DFT results

Formula	Symmetry	System	lab value	Method	Result
Fe3PtNi4	P4/mmm	-0.5% uniaxial strain along [001]	-	EAM (force field)	atomic volume 11.3 Å^3/atom
orthorhombic Ag2CuAl2(010)	Immm, No. 71	7.8 Å slab	-	PBEsol	calculated bandgap 0.00 eV
orthorhombic MnCoAs	Pnma, No. 62	-	-	r²SCAN	density 7.87 g cm⁻³; E_compound − E_competing phases 37 meV atom⁻¹; energy of cohesion 3.90 eV atom⁻¹; density of states at the Fermi energy 0.26 per eV per atom
monoclinic TlHf2Te4	C2/m, No. 12	-	-	r2SCAN+rVV10	density 7.60 g cm⁻³; E_compound − E_competing phases 20 meV atom⁻¹; energy of cohesion 4.50 eV atom⁻¹; density of states at the Fermi energy 0.35 per eV per atom
hexagonal Zr3Ti2Sn3	P63/mcm, No. 193	-	-	r²SCAN	atomic volume 21.0 Å^3/atom
anatase titanium(IV) oxide	-	biaxial ε_∥ = -1%, (001) plane	unstrained TiO2 (I41/amd): volume 11.37 Å³/atom (298 K, diffraction)	r²SCAN	atomic volume 11.4 Å^3/atom
monoclinic Mn(NH3)H2	C2/m, No. 12	-	-	r2SCAN+rVV10	ΔE_f -0.17 eV atom⁻¹
rhombohedral Ba2TiReO6	R-3m, No. 166	transition: Néel	-	PBE linear response, mean field	mean-field T_N from linear-response exchange constants 716 K
tetragonal tantalum tetratelluride	P4/mcc, No. 124	-	-	PET-OMat-S (machine-learned potential)	ΔE_f -0.27 eV atom⁻¹
rhombohedral RbO3Cl	R3m, No. 160	cell parameters taken from RbO3Br	-	r²SCAN	bulk modulus 17 GPa
tetragonal NaGaSe2	I-42d, No. 122	spin polarization neglected	-	PBE	density 3.77 g cm⁻³; energy of cohesion 3.10 eV atom⁻¹
O3-type sodium cobalt oxide	-	-	-	PBEsol	Voigt–Reuss–Hill shear modulus 93.90 GPa; Young's modulus (Voigt–Reuss–Hill average) 234.0 GPa; c11 336.9 GPa; c12 93.27 GPa; c13 78.72 GPa; c33 230.9 GPa
hexagonal AgTaS2	P63/mmc, No. 194	-	-	r2SCAN+rVV10	net magnetization 0.00 μB per atom
rhombohedral Tl5Se3	R-3m, No. 166	-	-	r²SCAN	net magnetization 0.00 μB per atom
cubic YHg	Pm-3m, No. 221	-	-	LDA	average DOS within approximately ±0.2 eV of the Fermi level 1.211 states/eV per atom; Fermi velocity averaged over the Fermi surface 3.139 10⁵ m/s
orthorhombic RbNa2BO3	Pmmn, No. 59	-	-	HSE06	calculated bandgap 4.85 eV
cubic Cs3SbS3	P213, No. 198	-	-	r2SCAN+rVV10	net magnetization 0.00 μB per atom
rhombohedral EuZr(BO3)2	R-3c, No. 167	-	-	r²SCAN	calculated smallest direct band-gap energy E_g,dir 0.78 eV
LiNbO3-type magnesium metastannate	-	-	-	r2SCANh	net magnetization 0.00 μB per atom
ScTa3N4	P63/mmc	-	-	PBE	net magnetization 0.00 μB per atom
pyrite-type palladium diselenide	-	neutral native selenium interstitial (Se_i), 24-atom simulation cell, Pd-rich chemical potentials	-	PBEsol	formation energy 3.16 eV
cubic cesium thioantimonate(V)	I-43m, No. 217	-	-	r²SCAN	net magnetization 0.00 μB per atom
monoclinic SnSSe	C2/m, No. 12	free-standing 2D crystal, 1L	-	PBE+D3(BJ)	cleaving energy 0.33 J/m^2
wurtzite-derived manganese germanium nitride	-	-	ordered moment 3.5 μB (for Mn, 298 K)	r²SCAN	max. atomic moment 3.86 μB; magnetization 0.00 T; FM stabilisation energy against the most favourable competing order -224.1 meV per magnetic atom
trigonal CaCd2P2	P-3m1, No. 164	-	band gap 1.58 eV (powder, photoluminescence)	HSE06@PBE	calculated minimum vertical band gap 1.693 eV
cubic dicobalt phosphide	Fm-3m, No. 225	-	-	PBEsol	c44 99.98 GPa; Poisson's ratio ν_H in the Hill approximation 0.289; longitudinal sound velocity v_l (polycrystalline) 7.442 km s⁻¹; transverse wave speed c_T in a polycrystalline solid 4.057 km s⁻¹; Debye temperature from elastic constants 606.0 K
cubic dirubidium sulfide	-	2 GPa	-	PBEsol	frequency of the lowest Γ-point optical mode (negative values denote imaginary frequencies) 93.16 cm⁻¹; ε_∞ (isotropic average) 3.337; directionally averaged long-wavelength refractive index 1.827; n_e − n_o 0.000
monoclinic TlOs2VO8	C2, No. 5	-	-	r²SCAN	ΔE_f -1.49 eV atom⁻¹
Th6InAl	Fm-3m	-	-	r²SCAN	shear modulus G 38.9 GPa; Young's modulus 97 GPa
orthorhombic zirconium disulphide	Pnma, No. 62	-	ZrS2 (hexagonal, P-3m1): formation enthalpy -577.4 kJ/mol, or -1.995 eV/atom (298 K)	r²SCAN	ΔE_f -1.65 eV atom⁻¹
Lu2Ni2I	P63/mmc	-	-	r2SCAN+rVV10	density 9.10 g cm⁻³; E_compound − E_competing phases 76 meV atom⁻¹; energy of cohesion 4.76 eV atom⁻¹; density of states at the Fermi energy 0.70 per eV per atom
CaC2	I4/mmm	+1.6% biaxial strain in the (100) plane	-	PBEsol	frequency of the lowest Γ-point optical mode (negative values denote imaginary frequencies) 229.8 cm⁻¹